* MoRhPt (I4mm): r2SCAN hull distance 44 meV/atom, energy of cohesion 5.86 eV/atom, Fermi-level density of states 0.71 per eV per atom, bare Sommerfeld coefficient 5.04 mJ/(mol K²), calculated density 14.8 g cm⁻³, formation energy E_f calculated with spin–orbit coupling (SOC) -0.272 eV/atom
* Zr2Ti2Co2In5 (P2/m): r2SCAN hull distance 41 meV/atom, energy of cohesion 4.17 eV/atom, Fermi-level density of states 0.35 per eV per atom, bare Sommerfeld coefficient 9.1 mJ/(mol K²), calculated density 7.66 g cm⁻³
* Tl3Cr2HfSe6 (C2/m): r2SCAN hull distance 17 meV/atom, energy of cohesion 3.76 eV/atom, Fermi-level density of states 0.20 per eV per atom, bare Sommerfeld coefficient 5.8 mJ/(mol K²), calculated density 7.65 g cm⁻³, formation energy E_f calculated with spin–orbit coupling (SOC) -0.839 eV/atom
* Au2AgIn (I4/mmm): r2SCAN hull distance 33 meV/atom, energy of cohesion 3.17 eV/atom, Fermi-level density of states 0.27 per eV per atom, bare Sommerfeld coefficient 2.52 mJ/(mol K²), calculated density 13.9 g cm⁻³, formation energy E_f calculated with spin–orbit coupling (SOC) -0.143 eV/atom
* Cu2OSe (Cmcm): r2SCAN hull distance 88 meV/atom, energy of cohesion 3.69 eV/atom, Fermi-level density of states 0.43 per eV per atom, bare Sommerfeld coefficient 4.08 mJ/(mol K²), calculated density 6.65 g cm⁻³
* Zr3C2 (Fddd): r2SCAN hull distance 0.0 meV/atom, energy of cohesion 7.35 eV/atom, Fermi-level density of states 0.29 per eV per atom, bare Sommerfeld coefficient 3.40 mJ/(mol K²), calculated density 6.28 g cm⁻³
* Rb3Ag2FeCl9 (P-3m1): r2SCAN+U+rVV10 hull distance 11 meV/atom, Fermi-level density of states 0.11 per eV per atom, bare Sommerfeld coefficient 3.9 mJ/(mol K²), calculated density 3.66 g cm⁻³
* Ba3Ga2Si2 (Immm): r2SCAN hull distance 0.0 meV/atom, energy of cohesion 3.58 eV/atom, Fermi-level density of states 0.35 per eV per atom, bare Sommerfeld coefficient 5.81 mJ/(mol K²), calculated density 4.71 g cm⁻³
* ScFeRuP2 (I-4m2): r2SCAN hull distance 55 meV/atom, energy of cohesion 5.25 eV/atom, Fermi-level density of states 0.43 per eV per atom, bare Sommerfeld coefficient 5.10 mJ/(mol K²), calculated density 6.38 g cm⁻³
* Ba6Zn2Ga (Immm): r2SCAN hull distance 50 meV/atom, energy of cohesion 2.16 eV/atom, Fermi-level density of states 0.83 per eV per atom, bare Sommerfeld coefficient 17.64 mJ/(mol K²), calculated density 4.35 g cm⁻³
* CaPd4In8 (I4/mmm): r2SCAN hull distance 71 meV/atom, energy of cohesion 3.39 eV/atom, Fermi-level density of states 0.36 per eV per atom, bare Sommerfeld coefficient 11.0 mJ/(mol K²), calculated density 8.64 g cm⁻³
* SrMgPt2Sn (I-4m2): r2SCAN hull distance 48 meV/atom, energy of cohesion 4.50 eV/atom, Fermi-level density of states 0.43 per eV per atom, bare Sommerfeld coefficient 5.10 mJ/(mol K²), calculated density 9.29 g cm⁻³, formation energy E_f calculated with spin–orbit coupling (SOC) -0.849 eV/atom
* YSc2Au4Si4 (Immm): r2SCAN hull distance 18 meV/atom, energy of cohesion 4.75 eV/atom, Fermi-level density of states 0.21 per eV per atom, bare Sommerfeld coefficient 5.5 mJ/(mol K²), calculated density 9.14 g cm⁻³, formation energy E_f calculated with spin–orbit coupling (SOC) -0.721 eV/atom
* B2 HfCo (Pm-3m): r2SCAN hull distance 0.0 meV/atom, energy of cohesion 5.96 eV/atom, Fermi-level density of states 0.38 per eV per atom, bare Sommerfeld coefficient 1.78 mJ/(mol K²), calculated density 12.39 g cm⁻³, formation energy E_f calculated with spin–orbit coupling (SOC) -0.423 eV/atom [experimental value: formation enthalpy -85.7 kJ/mol (by direct synthesis calorimetry)]
* Cs3Ag2I7 (I4/mmm): r2SCAN+rVV10 hull distance 8 meV/atom, energy of cohesion 2.58 eV/atom, Fermi-level density of states 0.23 per eV per atom, bare Sommerfeld coefficient 6.5 mJ/(mol K²), calculated density 5.00 g cm⁻³, formation energy E_f calculated with spin–orbit coupling (SOC) -0.999 eV/atom
* VW2 (I4/mmm): r2SCAN hull distance 0.0 meV/atom, energy of cohesion 6.97 eV/atom, Fermi-level density of states 0.43 per eV per atom, bare Sommerfeld coefficient 3.03 mJ/(mol K²), calculated density 15.52 g cm⁻³, formation energy E_f calculated with spin–orbit coupling (SOC) -0.083 eV/atom
* Y6As2Te3Se (C2/m): r2SCAN+rVV10 hull distance 17 meV/atom, energy of cohesion 5.32 eV/atom, Fermi-level density of states 0.35 per eV per atom, bare Sommerfeld coefficient 10.0 mJ/(mol K²), calculated density 5.97 g cm⁻³, formation energy E_f calculated with spin–orbit coupling (SOC) -1.787 eV/atom
* Ag13Au3 (Amm2): r2SCAN hull distance 6 meV/atom, energy of cohesion 3.01 eV/atom, Fermi-level density of states 0.24 per eV per atom, bare Sommerfeld coefficient 9.0 mJ/(mol K²), calculated density 11.94 g cm⁻³, formation energy E_f calculated with spin–orbit coupling (SOC) -0.038 eV/atom
* La3Ni3Bi4 (I-43d): r2SCAN hull distance 83 meV/atom, energy of cohesion 4.19 eV/atom, Fermi-level density of states 0.94 per eV per atom, bare Sommerfeld coefficient 22.1 mJ/(mol K²), calculated density 9.61 g cm⁻³, formation energy E_f calculated with spin–orbit coupling (SOC) -0.691 eV/atom
* Mg4PdCu2 (R-3m): r2SCAN hull distance 75 meV/atom, energy of cohesion 2.90 eV/atom, Fermi-level density of states 0.37 per eV per atom, bare Sommerfeld coefficient 6.09 mJ/(mol K²), calculated density 4.56 g cm⁻³
* MgRh2Bi4 (R-3m): r2SCAN+rVV10 hull distance 54 meV/atom, energy of cohesion 3.59 eV/atom, Fermi-level density of states 0.45 per eV per atom, bare Sommerfeld coefficient 7.35 mJ/(mol K²), calculated density 10.51 g cm⁻³, formation energy E_f calculated with spin–orbit coupling (SOC) -0.168 eV/atom
* Ag2InGeS4 (I-4): r2SCAN hull distance 108 meV/atom, energy of cohesion 3.31 eV/atom, Fermi-level density of states 0.42 per eV per atom, bare Sommerfeld coefficient 7.84 mJ/(mol K²), calculated density 4.59 g cm⁻³
* K5BaZrAs4 (Cc): r2SCAN+rVV10 hull distance 23 meV/atom, energy of cohesion 3.10 eV/atom, Fermi-level density of states 0.68 per eV per atom, bare Sommerfeld coefficient 17.6 mJ/(mol K²), calculated density 3.09 g cm⁻³
* Ba2Au5Ga4 (Fmmm): r2SCAN hull distance 64 meV/atom, energy of cohesion 3.50 eV/atom, Fermi-level density of states 0.43 per eV per atom, bare Sommerfeld coefficient 11.1 mJ/(mol K²), calculated density 9.98 g cm⁻³, formation energy E_f calculated with spin–orbit coupling (SOC) -0.553 eV/atom
* La2GeSi (Pmc21): r2SCAN hull distance 29 meV/atom, energy of cohesion 4.96 eV/atom, Fermi-level density of states 0.72 per eV per atom, bare Sommerfeld coefficient 6.76 mJ/(mol K²), calculated density 5.95 g cm⁻³
* Ba4TbPd3O12 (C2/m): r2SCAN hull distance 3 meV/atom, Fermi-level density of states 0.40 per eV per atom, bare Sommerfeld coefficient 18.8 mJ/(mol K²), calculated density 6.82 g cm⁻³, M_tot (excl. 4f) 0.99 μB per formula unit
* La11Ni4Si6 (C2/m): r2SCAN hull distance 0.0 meV/atom, energy of cohesion 4.91 eV/atom, Fermi-level density of states 0.57 per eV per atom, bare Sommerfeld coefficient 28.4 mJ/(mol K²), calculated density 5.88 g cm⁻³
* NiIrZnGa (F-43m): r2SCAN hull distance 10 meV/atom, energy of cohesion 4.39 eV/atom, Fermi-level density of states 0.45 per eV per atom, bare Sommerfeld coefficient 4.20 mJ/(mol K²), calculated density 12.46 g cm⁻³, formation energy E_f calculated with spin–orbit coupling (SOC) -0.351 eV/atom
* Sc2WMn3 (C2/m): r2SCAN hull distance 110 meV/atom, energy of cohesion 4.28 eV/atom, Fermi-level density of states 0.91 per eV per atom, bare Sommerfeld coefficient 12.84 mJ/(mol K²), calculated density 7.24 g cm⁻³, formation energy E_f calculated with spin–orbit coupling (SOC) 0.009 eV/atom
* NiAuTe2 (R-3m): r2SCAN+rVV10 hull distance 123 meV/atom, energy of cohesion 3.49 eV/atom, Fermi-level density of states 0.25 per eV per atom, bare Sommerfeld coefficient 2.36 mJ/(mol K²), calculated density 8.61 g cm⁻³, formation energy E_f calculated with spin–orbit coupling (SOC) -0.046 eV/atom
* BaSr2Cu3O6 (P4/mmm): r2SCAN+U hull distance 121 meV/atom, Fermi-level density of states 0.45 per eV per atom, bare Sommerfeld coefficient 12.8 mJ/(mol K²), calculated density 5.52 g cm⁻³
* Sc5Co4Rh (P4/mmm): r2SCAN hull distance 1 meV/atom, energy of cohesion 4.90 eV/atom, Fermi-level density of states 0.28 per eV per atom, bare Sommerfeld coefficient 6.6 mJ/(mol K²), calculated density 5.96 g cm⁻³